Computed values

1. Nb6MnGa2 in P-62m: r²SCAN spectral reflectance R(λ) at 450 nm 55 %, spectral reflectance R(λ) at 550 nm 55 %, spectral reflectance R(λ) at 633 nm 57 %, spectral reflectance R(λ) at 650 nm 58 %
2. SrF2(110)/Cu2CdSnS4(001) interface: r2SCAN+rVV10 ideal work of separation 0.324 J m-2, d_min (film–substrate) 2.12 Å, interfacial dipole -0.772 eV
3. La3CuSnSe7 in P63: r²SCAN static k value 17.3
4. CaCdSe4Sn2 in No. 10, point defect Sn_Cd, under the most favorable growth conditions for the defect: r2SCAN+rVV10 with HSE06 band edges (remark: further charges may be stable) defect formation energy ΔHD,q (q = +2, EF = EV) 0.92 eV, defect formation energy ΔHD,q (q = 0, EF = EV) 0.23 eV
5. YSH in P63/mmc, +2% biaxial strain in the (11-20) plane, other dimensions held: r²SCAN lowest zone-center optical phonon frequency (negative if imaginary) 113.3 cm^-1
6. B8Ge2Y5 in No. 127: r²SCAN mean Bader atomic volume of yttrium 14.8 Å³, mean Bader atomic volume of germanium 28.6 Å³, mean Bader atomic volume of boron 10.4 Å³
7. quartz-type aluminum arsenate: r2SCAN+rVV10 cell volume per atom 13.3 Å³ per atom; vs lab value: volume = 13.66 Å³/atom (diffraction)
8. Ca4Ru in Pm-3m: HISS lowest zone-center optical phonon frequency (negative if imaginary) 61.40 cm^-1
9. BeNa2Se4Sn in No. 121: PBEsol cell volume per atom 26.1 Å³ per atom
10. ordered Mg0.5Hg0.5O in No. 166, point defect V_O: r2SCAN with HSE06 band edges (remark: further charges may be stable) 300 K emission peak width (FWHM) for capture of a CBM electron by the +1 charge state 0.39 eV
11. Mo2O36Sc17TaTc in No. 1: r²SCAN shear modulus 80 GPa, Young's modulus 210 GPa
12. LaCoCuGe2 in I-4m2: r²SCAN plasma energy 4.55 eV, Fermi velocity vF (rms) 6.61 ×10⁵ m/s, ρλ 16.5 ×10⁻¹⁶ Ω m², smallest intraband plasma frequency 4.33 eV, maximum plasma frequency 4.96 eV, ρ0λ along the best axis 14.4 ×10⁻¹⁶ Ω m²
13. C6Ti5W in No. 12: r²SCAN spectral reflectance R(λ) at 450 nm 46 %, spectral reflectance R(λ) at 550 nm 43 %, spectral reflectance R(λ) at 633 nm 39 %, spectral reflectance R(λ) at 650 nm 38 %
14. BaC2Ca2F2O6 in No. 63: r²SCAN ε∞ 2.57, ionic dielectric constant ε_ion 5.44, optical refractive index 1.60, Δn 0.114, sub-gap reflectivity R 0.054, electronic polarisability 14.1 Å³ per formula unit; vs lab value: refractive index = 1.612 (podlesnoite, at 589 nm, middle principal value)
15. Ge3SSe3Sn in No. 160: PET-OMat-S (machine-learned potential) polycrystalline shear modulus in the Voigt-Reuss-Hill approximation 20.55 GPa, E_Hill 51.40 GPa, C11 77.08 GPa, C12 22.44 GPa, C13 23.71 GPa, C33 36.13 GPa
16. CuLa3Mg3Pt2 in No. 189: r²SCAN imaginary part of the interband dielectric function at 3 eV 7.7, imaginary part of the interband dielectric function at 5 eV 6.4
17. B12BaGd in No. 123: r²SCAN plasma energy 3.44 eV, Fermi velocity vF (rms) 7.46 ×10⁵ m/s, ρλ 32.1 ×10⁻¹⁶ Ω m², smallest intraband plasma frequency 2.69 eV, maximum plasma frequency 3.76 eV, ρ0λ along the best axis 26.9 ×10⁻¹⁶ Ω m²
18. ScNbCo4 in F-43m: TM density of electronic states g(E) within roughly 0.2 eV on either side of the Fermi level 1.292 states/eV per atom
19. CoCuIrTa in No. 216: r2SCAN + SOC Co orbital moment for magnetization along the c axis 0.064 μ_B, mL(Co) with spins along the a direction 0.057 μ_B
20. foordite tin niobate: PET-OMAD-S (machine-learned potential) cell volume per atom 12.9 Å³ per atom; vs lab value: volume = 12.87 Å³/atom (diffraction)
21. MgO6Sn2Sr in No. 146: vdW-DF-C09 (remark: doubtful: it includes the strain energy of another functional's geometry) formation enthalpy -2.31 eV per atom
22. AlGe6Y2 in No. 12: r²SCAN C44 52.8 GPa, C55 47.8 GPa, C66 43.4 GPa, C15 2.2 GPa, C25 -3.1 GPa, C35 3.0 GPa
23. Cr(110) on Y2SiO5(001) (X2 oxyorthosilicate structure): r2SCAN+rVV10 with HSE06 band edges φBn 2.60 eV
24. AgCuIn2S2Se2 in No. 1: TASK harmonic average of the effective mass of holes over crystal directions 0.451 m0
25. Na(111)/NiSb(10-10) interface: r2SCAN+rVV10 ideal work of separation 1.36 J m-2, d_min (film–substrate) 2.78 Å, contact potential difference (CPD) -2.10 eV
26. AlCuHfS4 in No. 74: r²SCAN C11 159 GPa, C12 44.7 GPa, C13 75.7 GPa, C22 171 GPa, C23 66.3 GPa, C33 126 GPa
27. GeSSn2Te2 in No. 156: GLLB-SC conduction-band effective mass 0.28 m0
28. Ag2InTi in No. 10, in the unit cell of ZrAg2In: HSE06 computed VBM–CBM gap 0.00 eV
29. TiNi in Pnma: r²SCAN density 6.62 g/cm3, ΔE vs. competing phases -31 meV per atom, E_coh per atom 5.07 eV per atom, total DOS at the Fermi energy 0.55 per eV per atom; vs lab value: TiNi (high-temperature phase, Pm-3m): density = 6.45 g/cm³ (Nitinol, near-equiatomic)
30. IrLa2Te in No. 166: r2SCAN+rVV10 C11 111 GPa, C12 46.1 GPa, C13 52.1 GPa, C33 110 GPa, C44 34.6 GPa, C14 11.2 GPa
31. CrNV in No. 162, 2/2 SL: r²SCAN density of electronic states g(E) within roughly 0.4 eV on either side of the Fermi level 0.875 states/eV per atom
32. Nb3S5 in No. 1: r²SCAN maximum ρλ over the transport axes 605 ×10⁻¹⁶ Ω m²